SevenNet-l3i5+D3(BJ) (machine-learned potential) gives Ca$_{6}$SO$_{2}$Cl$_{6}$ (space group P$\bar{3}$1m, no. 162) an elastic constant C44 of 9.61 GPa and a Poisson's ratio (Hill average) of 0.300.
PET-MAD-S 1.6+D3(BJ) (machine-learned potential) predicts that zinc telluride (space group R3m, no. 160) has an elastic constant C44 of 20.12 GPa, a Poisson's ratio (Hill average) of 0.291, a longitudinal speed of sound in a polycrystal of 3.773 km/s, a transverse speed of sound in a polycrystal of 2.050 km/s and an elastic Debye temperature of 224.3 K. In experiments on ZnTe (F-43m), the Poisson's ratio is 0.3 (isotropic average of measured elastic constants), the longitudinal speed of sound is 3.8 km/s (298 K) and the Debye temperature is 223 K.
GGA-PBEsol predicts that In$_{5}$GaSb$_{6}$ (indium gallium antimonide) (space group P31m, no. 157) has an elastic constant C44 of 17.52 GPa, a Poisson's ratio (Hill average) of 0.290, a Vickers hardness (empirical estimate) of 3.233 GPa, a longitudinal speed of sound in a polycrystal of 3.573 km/s, a transverse speed of sound in a polycrystal of 1.942 km/s and an elastic Debye temperature of 200.1 K.
PET-OMat-S+D3(BJ) (machine-learned potential) predicts that zirconium tungstate (space group P$\bar{3}$m1, no. 164) (remark: doubtful: the cell is unstable against strain in DFT) has an elastic constant C44 of 7.94 GPa, a Poisson's ratio (Hill average) of 0.408, a longitudinal speed of sound in a polycrystal of 3.041 km/s, a transverse speed of sound in a polycrystal of 1.200 km/s and an elastic Debye temperature of 156.8 K. In the lab, ZrW2O8 (P213) shows a Debye temperature of 333 K (0 K, from elastic constants, resonant ultrasound).
MACE-MPA-0 (machine-learned potential) predicts that Rh$_{2}$AlSi$_{2}$ (rhodium aluminum silicide) (space group P$\bar{3}$m1, no. 164) has an elastic constant C44 of 48.02 GPa, a Poisson's ratio (Hill average) of 0.350, a longitudinal speed of sound in a polycrystal of 6.405 km/s, a transverse speed of sound in a polycrystal of 3.075 km/s and an elastic Debye temperature of 419.2 K.
MACE-MPA-0 (machine-learned potential) predicts that Hf$_{6}$CSb (space group R$\bar{3}$, no. 148) has an elastic constant C44 of 48.92 GPa, a Poisson's ratio (Hill average) of 0.307, a longitudinal speed of sound in a polycrystal of 3.988 km/s, a transverse speed of sound in a polycrystal of 2.103 km/s and an elastic Debye temperature of 258.6 K.
GGA-PBEsol predicts that Ga3AlN2P2 (space group P3m1) has an elastic constant C44 of 51.80 GPa, a Poisson's ratio (Hill average) of 0.280, a Vickers hardness (empirical estimate) of 8.954 GPa, a longitudinal speed of sound in a polycrystal of 6.622 km/s, a transverse speed of sound in a polycrystal of 3.659 km/s and an elastic Debye temperature of 489.1 K.
GGA-PBEsol gives NaAlSe$_{2}$ (sodium aluminum selenide) (space group I$\bar{4}$2d, no. 122) an elastic constant C44 of 17.03 GPa.
MACE-MPA-0 (machine-learned potential) gives the Sc-Ni-In compound Sc$_{2}$NiIn (space group P4/mmm, no. 123) an elastic constant C44 of 49.42 GPa, a Poisson's ratio (Hill average) of 0.286, a longitudinal speed of sound in a polycrystal of 4.830 km/s, a transverse speed of sound in a polycrystal of 2.643 km/s and an elastic Debye temperature of 327.7 K.
PET-OMat-S (machine-learned potential) gives RbTlZn$_{2}$P$_{2}$ (rubidium thallium zinc phosphide) (space group P$\bar{3}$m1, no. 164) an elastic constant C44 of 12.89 GPa, a Poisson's ratio (Hill average) of 0.261, a longitudinal speed of sound in a polycrystal of 3.498 km/s, a transverse speed of sound in a polycrystal of 1.989 km/s and an elastic Debye temperature of 223.1 K.
DFT-LDA predicts that YRhTe (yttrium rhodium telluride) (space group F$\bar{4}$3m, no. 216) has an elastic constant C44 of 49.60 GPa, a Poisson's ratio (Hill average) of 0.307, a longitudinal speed of sound in a polycrystal of 4.803 km/s, a transverse speed of sound in a polycrystal of 2.534 km/s and an elastic Debye temperature of 302.4 K.
PET-OMat-S (machine-learned potential) predicts that Ba2VInAl2S8 (space group P-42m) (on the lattice of Sr2VInAl2S8) has an elastic constant C44 of 9.02 GPa, a Poisson's ratio (Hill average) of 0.343, a longitudinal speed of sound in a polycrystal of 4.258 km/s, a transverse speed of sound in a polycrystal of 2.083 km/s and an elastic Debye temperature of 237.1 K.
GGA-PBEsol gives ordered RbCd$_{0.5}$Zn$_{0.5}$As (space group P$\bar{6}$m2, no. 187) an elastic constant C44 of 13.01 GPa, a Poisson's ratio (Hill average) of 0.246, a longitudinal speed of sound in a polycrystal of 3.453 km/s, a transverse speed of sound in a polycrystal of 2.005 km/s and an elastic Debye temperature of 213.2 K.
MACE-MPA-0 (machine-learned potential) gives Rb$_{4}$HgP$_{2}$ (rubidium mercury phosphide) (space group R$\bar{3}$m, no. 166) an elastic constant C44 of 4.55 GPa, a Poisson's ratio (Hill average) of 0.304, a longitudinal speed of sound in a polycrystal of 2.530 km/s, a transverse speed of sound in a polycrystal of 1.342 km/s and an elastic Debye temperature of 129.6 K.
PET-OMAD-S (machine-learned potential) predicts that YCuOTe (space group P4/nmm) has an elastic constant C44 of 20.24 GPa, a Poisson's ratio (Hill average) of 0.317, a longitudinal speed of sound in a polycrystal of 4.205 km/s, a transverse speed of sound in a polycrystal of 2.177 km/s and an elastic Debye temperature of 276.2 K.
MACE-MPA-0 (machine-learned potential) gives Ru6SiSb (space group P4/mmm) an elastic constant C44 of 83.19 GPa, a Poisson's ratio (Hill average) of 0.386, a longitudinal speed of sound in a polycrystal of 5.424 km/s, a transverse speed of sound in a polycrystal of 2.334 km/s and an elastic Debye temperature of 321.7 K.
MACE-MPA-0 (machine-learned potential) gives MgZn5O6 (space group P-3m1) an elastic constant C44 of 59.01 GPa, a Poisson's ratio (Hill average) of 0.326, a longitudinal speed of sound in a polycrystal of 6.611 km/s, a transverse speed of sound in a polycrystal of 3.362 km/s and an elastic Debye temperature of 519.1 K.
PET-OMat-S (machine-learned potential) gives LaZn3Al (space group I4mm) an elastic constant C44 of 42.14 GPa, a Poisson's ratio (Hill average) of 0.280, a longitudinal speed of sound in a polycrystal of 4.347 km/s, a transverse speed of sound in a polycrystal of 2.402 km/s and an elastic Debye temperature of 292.9 K.
PET-OMat-S (machine-learned potential) predicts that the La-Co-Ga compound LaCoGa$_{3}$ (space group I4mm, no. 107) has an elastic constant C44 of 32.93 GPa, a Poisson's ratio (Hill average) of 0.320, a longitudinal speed of sound in a polycrystal of 4.080 km/s, a transverse speed of sound in a polycrystal of 2.098 km/s and an elastic Debye temperature of 261.4 K.
SevenNet-0 (machine-learned potential) gives CsAlC2O6 (space group R-3) an elastic constant C44 of 11.99 GPa, a Poisson's ratio (Hill average) of 0.260, a longitudinal speed of sound in a polycrystal of 4.930 km/s, a transverse speed of sound in a polycrystal of 2.807 km/s and an elastic Debye temperature of 386.9 K.
PET-OMat-S+D3(BJ) (machine-learned potential) gives AgCuAl$_{2}$Te$_{4}$ (silver copper aluminum telluride) (space group I$\bar{4}$2m, no. 121) an elastic constant C44 of 22.38 GPa, a Poisson's ratio (Hill average) of 0.357, a longitudinal speed of sound in a polycrystal of 3.751 km/s, a transverse speed of sound in a polycrystal of 1.767 km/s and an elastic Debye temperature of 194.1 K.
EAM (force field) gives the Co-Pt-Cu compound Co$_{3}$PtCu$_{3}$ (space group R3m, no. 160) an elastic constant C44 of 46.55 GPa, a Poisson's ratio (Hill average) of 0.341, a longitudinal speed of sound in a polycrystal of 4.394 km/s, a transverse speed of sound in a polycrystal of 2.157 km/s and an elastic Debye temperature of 315.7 K.
PET-OMAD-S (machine-learned potential) gives CdCaTe2 (space group P4/mmm) an elastic constant C44 of 13.91 GPa, a Poisson's ratio (Hill average) of 0.286, a longitudinal speed of sound in a polycrystal of 3.553 km/s, a transverse speed of sound in a polycrystal of 1.945 km/s and an elastic Debye temperature of 209.6 K.
MACE-MPA-0 (machine-learned potential) predicts that Mn2CuMoO6 (space group R3) has an elastic constant C44 of 15.03 GPa, a Poisson's ratio (Hill average) of 0.373, a longitudinal speed of sound in a polycrystal of 4.742 km/s, a transverse speed of sound in a polycrystal of 2.134 km/s and an elastic Debye temperature of 310.4 K.
PET-OMat-S (machine-learned potential) gives Ti4CuZn (space group P4/mmm) an elastic constant C44 of 86.61 GPa, a Poisson's ratio (Hill average) of 0.312, a longitudinal speed of sound in a polycrystal of 5.519 km/s, a transverse speed of sound in a polycrystal of 2.885 km/s and an elastic Debye temperature of 382.4 K.
GGA-PBEsol predicts that In$_{7}$P$_{5}$Sb$_{2}$ (space group R3m, no. 160) has an elastic constant C44 of 23.08 GPa, a Poisson's ratio (Hill average) of 0.304, a Vickers hardness (empirical estimate) of 3.890 GPa, a longitudinal speed of sound in a polycrystal of 4.227 km/s, a transverse speed of sound in a polycrystal of 2.243 km/s and an elastic Debye temperature of 246.2 K.
MACE-MPA-0 (machine-learned potential) predicts that Sn$_{3}$Ge$_{8}$Pb (space group P3m1, no. 156) has an elastic constant C44 of 22.31 GPa, a Poisson's ratio (Hill average) of 0.301, a longitudinal speed of sound in a polycrystal of 3.895 km/s, a transverse speed of sound in a polycrystal of 2.078 km/s and an elastic Debye temperature of 228.6 K.
GGA-PBEsol predicts that TiTaNb2 (space group F-43m) has an elastic constant C44 of 30.34 GPa, a Poisson's ratio (Hill average) of 0.410, a longitudinal speed of sound in a polycrystal of 4.635 km/s, a transverse speed of sound in a polycrystal of 1.813 km/s and an elastic Debye temperature of 237.0 K.
GGA-PBEsol predicts that TaVN$_{2}$ (tantalum vanadium nitride) (space group P31m, no. 157) has an elastic constant C44 of 176.0 GPa, a Poisson's ratio (Hill average) of 0.258, a longitudinal speed of sound in a polycrystal of 7.182 km/s, a transverse speed of sound in a polycrystal of 4.102 km/s and an elastic Debye temperature of 626.1 K.
GGA-PBEsol gives the Mg-Ti-Zn compound MgTiZn$_{2}$ (space group Fm$\bar{3}$m, no. 225) an elastic constant C44 of 81.18 GPa, a Drude plasma energy (mean over directions) of 3.568 eV, a resistivity times mean free path, ρλ (mean over directions) of 17.66 10⁻¹⁶ Ω m², a Poisson's ratio (Hill average) of 0.256, a longitudinal speed of sound in a polycrystal of 5.473 km/s and a transverse speed of sound in a polycrystal of 3.133 km/s.
GGA-PBEsol predicts that In$_{5}$GaP$_{4}$As$_{2}$ (space group P3m1, no. 156) has an elastic constant C44 of 27.66 GPa, a Poisson's ratio (Hill average) of 0.290, a Vickers hardness (empirical estimate) of 4.730 GPa, a longitudinal speed of sound in a polycrystal of 4.601 km/s, a transverse speed of sound in a polycrystal of 2.504 km/s and an elastic Debye temperature of 282.8 K.
PET-OMat-S (machine-learned potential) gives the Co-In-Ni compound Co$_{5}$In$_{2}$Ni (space group R3m, no. 160) an elastic constant C44 of 54.01 GPa, a Poisson's ratio (Hill average) of 0.353, a longitudinal speed of sound in a polycrystal of 4.555 km/s, a transverse speed of sound in a polycrystal of 2.170 km/s and an elastic Debye temperature of 303.2 K.